## Cl6Cs2Pu in Fm-3m
r²SCAN+rVV10 shifted to the HSE06 gap results
static index of refraction (electronic only): 1.72
ion-clamped dielectric constant: 2.95
n(589 nm): 1.75
Abbe value: 35
direct optical absorption onset E_onset at 1 μm⁻¹: 3.50 eV
theoretical blueshift of the absorption onset from the bandgap: 0.35 eV
lab value: Cl6Cs2Pu (P-3m1): refractive index = 1.728 (at 589 nm, middle principal value)

## RbKGeSeS2 in C2/m
r²SCAN+rVV10 results
stiffness coefficient c11: 37.7 GPa
stiffness coefficient c12: 5.5 GPa
stiffness coefficient c13: 15.5 GPa
stiffness coefficient c22: 47.2 GPa
stiffness coefficient c23: 5.8 GPa
stiffness coefficient c33: 40.8 GPa

## wurtzite GaN in P63mc, interstitial Ag
DD-RSH-CAM results
remark: further charges may be stable
trap level Et − Ev (+/0): 3.60 eV
trap depth Ec − Et (+/0): 0.03 eV

## Al2GaPt8 in Immm
r²SCAN results
mean Bader atomic volume of platinum: 18.5 Å^3
mean Bader atomic volume of gallium: 10.0 Å^3
mean Bader atomic volume of aluminum: 4.5 Å^3

## B3Be8Li3O16Zn2 in P-4
PBE0 results
DFT-PBE0 energy gap Eg: 8.18 eV

## RbLiSeCl6 in P312
r²SCAN+rVV10 results
EFG Vzz (Rb): -3.49 ×10²¹ V/m²
Rb quadrupolar asymmetry parameter ηQ: 0.00
unsigned quadrupole coupling constant (QCC) of Rb: 11.3 MHz
highest Rb NQR frequency: 5.63 MHz
EFG Vzz (Li): 0.013 ×10²¹ V/m²
Li quadrupolar asymmetry parameter ηQ: 0.00

## 2H-WS2 in P63/mmc, Cl on S's site next to Re on W's site
HSE results
trap level Et − Ev (+/0): 0.51 eV
trap depth Ec − Et (+/0): 1.00 eV

## Au2Al2STeSe2 in C2
MS0 results
average electron effective mass: 0.23 m_e

## Cs2ZnPb in Cmcm
r²SCAN with spin–orbit coupling results
VB spin splitting: 0.00 meV
valence-band spin-splitting constant: 0.00 eV Å
CB spin splitting: 0.00 meV
linear spin-splitting coefficient of the conduction band: 0.00 eV Å

## Ru2S4Si in Fd-3m
r²SCAN results
formation energy per atom: -0.41 eV per atom

## EuHfS3(1 0 0) in Pnma, film 14.1 angstroms in thickness
GGA-PBEsol results
mean nearest-neighbour (NN) spacing: 2.527 Å
slab thickness between the outermost nuclei: 12.88 Å
shortest nearest-neighbor distance: 2.361 Å

## B2CoGaO6 in R-3
r²SCAN results
average volume per atom: 8.2 Å³ per atom

## AsBGaP in Pmm2
r²SCAN results
hole effective mass (harmonic mean over directions): 0.216 m_e

## AuAsO3 in C2/m, at 600 K
r²SCAN results
phononic part of the thermal conductivity for heat flow along the crystallographic a axis: 7.4 W m-1 K-1
lattice thermal conductivity along the b axis: 6.4 W m-1 K-1
lattice thermal conductivity along the c axis: 8.5 W m-1 K-1

## CaCuSSe2Y in Cmcm
r²SCAN results
per-atom electron population of the occupied Y(4d) states: 1.9
per-atom electron population of the occupied Cu(3d) states: 9.7
centre of gravity of the occupied Cu 3d states with respect to the top of the valence band: -2.00 eV
per-atom electron population of the occupied Se(4p) states: 4.9
centre of gravity of the occupied Se 4p states with respect to the top of the valence band: -2.66 eV
per-atom electron population of the occupied S(3p) states: 5.0

## La2Mg4PtRu in Amm2
r²SCAN results
real part of the relative permittivity at 633 nm: -2.5
imaginary part of the dielectric function at 633 nm: 17

## rocksalt NZr, uniaxial strain ε = -3% along [111]
GGA-PBEsol results
density of states N(E) averaged over approximately EF ± 0.2 eV: 0.312 states/eV per atom
Fermi-surface average of vF: 10.33 10⁵ m/s
direction-averaged Drude plasma frequency: 8.826 eV
Drude plasma frequency for light polarized in the basal plane: 8.795 eV
Drude plasma energy ħω_p along the c axis: 8.887 eV
bulk resistivity × MFP, directional mean: 6.781 10⁻¹⁶ Ω m²
lab value: NZr (Fm-3m): plasma energy = 7.35 eV (film, 295 K, Drude-Lorentz fit to published optical spectra), plasma energy = 8.08 eV (film, Drude-Lorentz fit to a published dielectric function)

## O8Pt3Rb8 in C2/m
r²SCAN+rVV10 results
per-atom electron population of the occupied Rb(4p) states: 6.0
centre of gravity of the occupied Rb 4p states with respect to the top of the valence band: -11.20 eV
per-atom electron population of the occupied Pt(5d) states: 8.1
centre of gravity of the occupied Pt 5d states with respect to the top of the valence band: -3.66 eV
per-atom electron population of the occupied O(2p) states: 5.0
centre of gravity of the occupied O 2p states with respect to the top of the valence band: -3.36 eV

## rock-salt SnS in Fm-3m
r²SCAN results
electronic DOS at the Fermi energy: 0.013 per eV per atom

## interface between Ba(110) and CaF2(111)
r²SCAN+rVV10 with HSE06 band edges results
n-type barrier height: 1.49 eV

## O2SSm2 in P-3m1, T = 600 K
r²SCAN results
phonon frequency at 50% of cumulative κ_lat (grain size 100 nm): 84 cm-1
phonon frequency at 90% of cumulative κ_lat (grain size 100 nm): 176 cm-1

## Ba3P2Se8 in P-3m1
r²SCAN+rVV10 results
energy offset between the first and second valence bands: 0.30 eV

## AgGeHgNaSSe3 in P1, -2% (010) biaxial strain
HSE results
remark: without LO-TO splitting
ω_max(Γ): 373 cm-1

## CoPtSi4 in P4/mmm
GGA-PBEsol results
formation energy per atom: -0.56 eV per atom

## Ag2CdSnS4 in Pm
r²SCAN+rVV10 results
L* (CIELAB colour): 54
CIELAB a*: 2
CIELAB b*: -2
C*ab: 3

## cubic F2Pb(3 3 1), F-terminated, with Pb beneath
r²SCAN results
azimuthally averaged tensile surface stress: 0.1 N/m

## GeMnMo in I4/mmm
r²SCAN results
mean Bader atomic volume of molybdenum: 16.1 Å^3
mean Bader atomic volume of manganese: 11.2 Å^3
mean Bader atomic volume of germanium: 16.6 Å^3

## interface between CuNb and a-ZrO2
r²SCAN with HSE06 band edges results
remark: a learned potential made the glass; doubtful
p-type barrier height: 3.884 eV

## Cu2IrTa in I4/mmm
GGA-PBEsol results
electron-phonon resistivity at 300 K: 28.4 uOhm cm

## Al2Ga2N5Sc in R3m, +1% (0001) biaxial strain
r²SCAN results
remark: without LO-TO splitting
ω_max(Γ): 799 cm-1

## Mg2CdHgSe4 in P3m1, (11-20) surface, 4.3 Å film
MACE-MPA-0 (machine-learned potential) results
specific surface energy: 0.25 J m-2

## Ir3NiTi4(1 0 1) in I4/mmm, terminated by half a layer of Ni, with Ti beneath
r²SCAN results
outward shift δz of outer Ni atoms with respect to mid-slab: -0.48 Å